PBEsol on HSE06 bands + spin-orbit coupling predicts that CuPt-ordered GaAlAs2 (R3m) (remark: doubtful) has a spherically averaged electron mobility μ_n (300 K) of 3865 cm² V⁻¹ s⁻¹, a basal-plane electron mobility at 300 K of 4311 cm² V⁻¹ s⁻¹, a μ_e,∥c (300 K) of 2975 cm² V⁻¹ s⁻¹, a Tr(μ_h)/3 at T = 300 K of 243.9 cm² V⁻¹ s⁻¹, a basal-plane μ_p at 300 K of 253.5 cm² V⁻¹ s⁻¹ and a hole mobility μ_h along [001] at 300 K of 224.7 cm² V⁻¹ s⁻¹. PBEsol on HSE06 bands + spin-orbit coupling gives rutile SnO2 (P42/mnm) ((110) biaxial strain, ε = +2.4%) a spherically averaged electron mobility μ_n (300 K) of 436.7 cm² V⁻¹ s⁻¹, an electron mobility (strain-plane average, 300 K) of 460.7 cm² V⁻¹ s⁻¹ and an electron mobility μ_e normal to the strain plane at 300 K of 388.6 cm² V⁻¹ s⁻¹. In the lab, unstrained SnO2 (P42/mnm) shows an electron mobility of 240 cm²/(V s) (single crystal, 295 K, Hall mobility, Hall effect). PBEsol on HSE06 bands + spin-orbit coupling gives wurtzite ZnTe (P63mc) ((0001) biaxial strain, ε = +1.2%) a spherically averaged electron mobility μ_n (300 K) of 1093 cm² V⁻¹ s⁻¹, an electron mobility (strain-plane average, 300 K) of 1051 cm² V⁻¹ s⁻¹, an electron mobility μ_e normal to the strain plane at 300 K of 1178 cm² V⁻¹ s⁻¹, a Tr(μ_h)/3 at T = 300 K of 101.8 cm² V⁻¹ s⁻¹, a hole mobility at 300 K averaged over directions in the strained plane of 97.21 cm² V⁻¹ s⁻¹ and a component of the hole mobility tensor normal to the strained plane at 300 K of 111.0 cm² V⁻¹ s⁻¹. Measurements on unstrained ZnTe (zinc blende, F-43m) find a hole mobility of 100 cm²/(V s) (approximate). Measurements on unstrained ZnTe (zincblende, F-43m) find an electron mobility of 340 cm²/(V s) (300 K, intrinsic). PBEsol on HSE06 bands + spin-orbit coupling gives 2H-MoTe2 (uniaxial strain ε = +1.5% along [1-100]) a spherically averaged electron mobility μ_n (300 K) of 167.4 cm² V⁻¹ s⁻¹, an electron mobility parallel to the applied stress at 300 K of 137.5 cm² V⁻¹ s⁻¹, an electron mobility μ_e at 300 K averaged over directions normal to the stress axis of 182.4 cm² V⁻¹ s⁻¹, a Tr(μ_h)/3 at T = 300 K of 83.50 cm² V⁻¹ s⁻¹, a μ_p (∥ stress, 300 K) of 111.4 cm² V⁻¹ s⁻¹ and a μ_p (⊥ stress, avg., 300 K) of 69.57 cm² V⁻¹ s⁻¹. PBEsol on HSE06 bands + spin-orbit coupling gives Mg3ZnO4 (P3m1) (uniaxial strain ε = +2% along [0001]) a spherically averaged electron mobility μ_n (300 K) of 194.6 cm² V⁻¹ s⁻¹, an electron mobility parallel to the applied stress at 300 K of 170.6 cm² V⁻¹ s⁻¹ and an electron mobility μ_e at 300 K averaged over directions normal to the stress axis of 206.6 cm² V⁻¹ s⁻¹.